Calculated properties

GeSiO4 in I41md, -1.5% biaxial strain in the (001) plane by BEEF-vdW -> cell volume per atom 8.7 Å³ per atom
Rb2ThTeO6 in Fm-3m by r2SCAN meta-GGA -> cell volume per atom 15.4 Å³ per atom
NaCl-type GaTe by MS-B86bl -> cell volume per atom 24.9 Å³ per atom; vs measured: GaTe (C2/m): volume = 29.94 Å³/atom (diffraction)
Ce2Fe12Co5 in No. 166 by r2SCAN meta-GGA -> cell volume per atom 13.7 Å³ per atom
AlNbO4 in No. 65 by DFT-LDA -> cell volume per atom 10.1 Å³ per atom
Ir3Al in No. 140 by LAK -> cell volume per atom 14.4 Å³ per atom
Nb2GaC MAX phase in P63/mmc, +1.5% biaxial strain in the (0001) plane by r2SCAN meta-GGA -> cell volume per atom 14.7 Å³ per atom
BeMg3SeTe3 in No. 38 by MACE-MPA-0+D3(BJ) (machine-learned potential) -> cell volume per atom 28.2 Å³ per atom
NaNbO3 in No. 33 by r2SCANh -> cell volume per atom 11.8 Å³ per atom; vs measured: NaNbO3 (Pbcm): volume = 11.88 Å³/atom (diffraction)
La3CoTe in No. 62 by r2SCAN+rVV10 -> cell volume per atom 29.2 Å³ per atom
Sr2TlSi2 in No. 65 by r2SCAN meta-GGA -> cell volume per atom 28.0 Å³ per atom
MgTaMn4 in No. 216 by r2SCAN meta-GGA -> cell volume per atom 14.2 Å³ per atom
RhIrPt in No. 129 by r2SCAN meta-GGA -> cell volume per atom 14.4 Å³ per atom
Ni3Al in I4/mmm by EAM (force field) -> cell volume per atom 12.1 Å³ per atom
ScTi2Ga2 in P4/mbm by r2SCAN meta-GGA -> cell volume per atom 17.8 Å³ per atom
KLiTlF5 in No. 15 by r2SCAN meta-GGA -> cell volume per atom 16.4 Å³ per atom
Ba2PtH4 in Pmmn by r2SCAN+rVV10 -> cell volume per atom 18.5 Å³ per atom
Zr10ON10 in R3m by DFT (PBEsol) -> cell volume per atom 11.8 Å³ per atom
PdF2 in No. 225 by PET-MAD-S 1.6 (machine-learned potential) -> cell volume per atom 12.1 Å³ per atom; vs measured: PdF2 (P42/mnm): volume = 13.64 Å³/atom (diffraction)
Sn3Si4 in No. 166 by r2SCAN meta-GGA -> cell volume per atom 26.2 Å³ per atom
BaCuIn in No. 62 by r2SCAN meta-GGA -> cell volume per atom 26.9 Å³ per atom
ScCoBi7 in R3m by r2SCAN+rVV10 -> cell volume per atom 29.4 Å³ per atom
In4Pd4BiSb3 in No. 215 by r2SCAN meta-GGA -> cell volume per atom 23.1 Å³ per atom
CoIr6B3 in No. 11 by r2SCAN meta-GGA -> cell volume per atom 12.0 Å³ per atom